First-principles data

crystal, space group, functional, m_spin(Mn) [Bohr magnetons], experimental value
AlB2-type manganese diboride, -, B3LYP, 3.44, "ordered moment = 2.6 μB (for Mn, by neutron diffraction)"
Mn-Ga compound MnGa4, Im-3m, PBE, 1.19, "ordered moment = 0.8 μB (cubic PtHg4 type, for Mn, 1.5 K, neutron powder diffraction)"
hexagonal lutetium manganite, P63cm, AM05, 3.01, "ordered moment = 3.3 μB (for Mn, 10 K, neutron powder diffraction)"